| Formula | Symmetry | System | observed | Functional | Remark | Result |
|---|---|---|---|---|---|---|
| Cd3ZnO4 | Pmn2_1 | - | - | DFT-r2SCAN | - | square root of the a-axis mean-square displacement of Cd at 298 K 0.109 Å; Cd rms displacement from equilibrium along b, ⟨u_b²⟩^(1/2), at 298 K 0.111 Å; u_rms of Cd along c at 298 K 0.112 Å; square root of the a-axis mean-square displacement of Zn at 298 K 0.099 Å; Zn rms displacement from equilibrium along b, ⟨u_b²⟩^(1/2), at 298 K 0.101 Å; u_rms of Zn along c at 298 K 0.097 Å |
| Ba3PdAu3 | Imm2 | - | - | DFT-r2SCAN | - | real part of the dielectric function at 633 nm 1.6; imaginary dielectric function ε_2(633 nm) 11 |
| BaSb3 | C2/m | - | - | r²SCAN+SOC | The undoped crystal's own electrons and holes change the coefficient by 10 μV/K or more up to 10²⁰ per cm³ at 300 K, up to 10²⁰ at 600 K and up to 10²¹ at 900 K, and the second set's often at heavier doping and lower temperature too. Those values, of which some even have their sign reversed, hang on the overlap, and on giving electrons and holes the same relaxation time. r2SCAN can close a real gap. HSE06 gives these bands no gap | σ/τ (undoped, 300 K) 51 ×10¹⁸ per Ω m s; σ/τ (undoped, 600 K) 53 ×10¹⁸ per Ω m s; σ/τ (undoped, 900 K) 56 ×10¹⁸ per Ω m s |
| Sc2SiS | R-3m | (11-20) surface, 5.5 Å film | - | DFT-PBEsol | - | DOS near E_F (about ±0.2 eV) 0.990 states/eV per atom |
| CsAuSnS3 | C2/m | (1 1 0) surface plane | - | r²SCAN+rVV10 | - | surface IP 5.3 eV |
| BiNbO4 | C2/c | +1% biaxial strain in the (001) plane | unstrained BiNbO4 (P-1): volume = 13.55 Å³/atom (diffraction) | DFT-PBEsol | - | average volume per atom 13 A^3/atom |
| La3PtGa3 | C2/m | - | - | DFT-r2SCAN | - | density of electronic states at ε_F 0.72 per eV per atom |
| RbIn5S8 | C2/m | interstitial In | - | r²SCAN with HSE06 band edges | further charges may be stable | zero-phonon line (ZPL) for hole capture at q = +1 1.67 eV; d_FC (hole capture, initial charge state +1) 0.47 eV; mean phonon energy E_ph for capture of a hole by the +1 charge state 28 meV; lower bound on the Huang–Rhys factor S for hole capture in charge state +1 16.5; crossing-point barrier for nonradiative multiphonon hole capture by the center in charge state +1 0.76 eV; luminescence band maximum for radiative capture of a hole by the defect with charge +1 1.20 eV |
| alpha-silver gallium oxide | R-3m | - | - | DFT-HSE06 | - | elastic constant C33 443 GPa; elastic constant C44 14.3 GPa; elastic constant C66 80.2 GPa |
| Y2AgAuO4 | P-6m2 | - | - | DFT-r2SCAN | - | elastic constant C11 179 GPa; elastic constant C12 65.0 GPa; elastic constant C13 87.5 GPa; elastic constant C33 275 GPa; elastic constant C44 8.6 GPa |
| CaPd2P2 | P4/mmm | - | - | DFT-r2SCAN | - | bare intraband plasma frequency ħω_p 4.69 eV; minimum principal-axis bare plasma energy ħω_p,min 4.46 eV; lowest-energy plasmon 15.55 eV; quasi-static Q_LSPR (−ε_1/ε_2) at 633 nm 0.01; solar-weighted absorptance of an optically thick sample 45 %; VLT (10 nm film) 38 % |
| Pr2Rh3Ge | R-3m | - | - | DFT-r2SCAN | - | real part of the dielectric function at 633 nm -2.1; imaginary dielectric function ε_2(633 nm) 25 |
| GdPdPtIn | P6_3mc | - | - | DFT-r2SCAN | - | Gd magnetic moment 7.08 Bohr magnetons |
| scheelite-type YVO4 | I41/a | Mo on V's site | - | DFT-HSE06 | - | (+/0) defect level above the top of the valence band 3.42 eV; (+/0) defect level below the bottom of the conduction band 0.98 eV |
| Ti6W5Al | Immm | - | - | DFT-PBEsol | - | average volume per atom 16 A^3/atom |
| Zr7O11N2 | P1 | - | - | DFT-r2SCAN | signs depend on the cell's orientation | piezoelectric constant d11 -3.1 pC/N; piezoelectric constant d12 -0.9 pC/N; piezoelectric constant d13 0.4 pC/N; piezoelectric constant d14 -2.4 pC/N; piezoelectric constant d15 -6.2 pC/N; piezoelectric constant d16 -4.8 pC/N |
| NbZrMo4 | F-43m | - | - | DFT-r2SCAN | without LO-TO splitting | ω_max(Γ) 343 cm^-1 |
| AlWO4 | C2/m | - | - | DFT-HSE06 | - | magnetization M 0.0 Bohr magnetons per atom |
| TlFeIrO6 | P312 | - | - | r²SCAN+U | - | m_h (∥ ab) 3.2 mₑ; effective mass of holes in the c direction 1.8 mₑ |
| Mg5Au2In2 | Cmce | - | - | DFT-r2SCAN | - | imaginary dielectric function ε_2 (interband only) at 0.5 eV 128; imaginary dielectric function ε_2 (interband only) at 0.75 eV 71; imaginary dielectric function ε_2 (interband only) at 1 eV 57; imaginary dielectric function ε_2 (interband only) at 1.25 eV 40; imaginary dielectric function ε_2 (interband only) at 1.5 eV 27; imaginary dielectric function ε_2 (interband only) at 2 eV 16 |
| ScCrIr4Ga2 | P4/mmm | - | - | DFT-r2SCAN | - | density of states at the Fermi level with spin-orbit coupling 0.35 per eV per atom |
| ZnCdSi2P3As | P1 | - | - | r²SCAN+D4 | - | calculated energy gap 1.6 eV |
| C12H16Cl2MnN2O3 | P-1 | - | - | r²SCAN+rVV10 | - | C 2p orbital occupancy per atom 2.6; carbon 2p band centre (filled states only, valence band top at zero) -5.99 eV; O 2p orbital occupancy per atom 4.8; oxygen 2p band centre (filled states only, valence band top at zero) -5.48 eV; Cl 3p orbital occupancy per atom 5.7; chlorine 3p band centre (filled states only, valence band top at zero) -2.77 eV |
| YCuAu4Zn2 | R-3m | - | - | DFT-r2SCAN | - | E_form -0.4 eV per atom |